r2SCAN run on monoclinic AgZn3(CO3)4 (C2), calculated at 300 K finished: frequency ω at which the normalized cumulative κL of 100 nm grains reaches 50% = 60 1/cm, frequency ω at which the normalized cumulative κL of 100 nm grains reaches 90% = 182 1/cm
HSE06 run on triclinic BaCu2SnSeS3 (P1) finished: calculated band-gap energy = 2.0 eV; vs experimental value: BaCu2SnSeS3 (P31): band gap 1.8 eV
r²SCAN+rVV10 run on Fm-3m TiN(100) on Cmcm VB(010), fit 2 finished: work of separation W_sep = 2.82 J/m^2, minimum distance across the interface d_min = 2.03 Å, contact potential difference Φ(TiN) − Φ(VB) = -1.11 eV
r²SCAN+rVV10 run on tetragonal CH4N2O (P-421m), at p = 3 GPa finished: V/N = 8 A^3/atom; vs experimental value: CH4N2O (P-421m) at ambient pressure: volume 9.11 Å³/atom (293 K, diffraction)
DD-RSH-CAM run on LiCuCO3 (P21/c), Pm on Cu's site (remark: 4f levels left out) finished: (+/2+) double donor level above the valence band = 2.51 eV, (+/2+) double donor level below the conduction band = 3.03 eV, (0/+) donor level above the valence band = 2.67 eV, donor ionization energy (0/+) = 2.87 eV
r2SCAN run on tetragonal PuPd6Hg (P4/mmm) finished: density of states at the Fermi energy = 0.38 per eV per atom
r²SCAN+U run on Mg2VO4 (I41/amd) (remark: without LO-TO splitting) finished: top zone-centre optical mode = 778 1/cm
r2SCAN run on orthorhombic HfNbZn (Amm2) finished: density of states at the Fermi energy = 0.87 per eV per atom
LDA run on In4Te2SeS (R3m), Bi substituting for Te (site 1 of 2), 1 in 8 (remark: doubtful: it includes the strain energy of another functional's geometry) finished: energy of substitution = 1.3 eV
r²SCAN+rVV10 run on tetragonal gallium antimonide (P42/mnm) finished: Ga 4s orbital occupancy per atom = 1.2, mean energy of the filled gallium 4s states measured from the valence band edge = -6.97 eV, Ga 4p orbital occupancy per atom = 2.0, Sb 5s orbital occupancy per atom = 1.4, mean energy of the filled antimony 5s states measured from the valence band edge = -9.65 eV, Sb 5p orbital occupancy per atom = 3.4
r2SCAN run on orthorhombic CaYAg2Ga4 (Amm2), -3% uniaxial deformation along [100] finished: V/N = 19 A^3/atom
PBEsol run on hexagonal MoRhNi (P63/mmc) finished: lowest zone-center optical phonon frequency (negative if imaginary) = -55.57 1/cm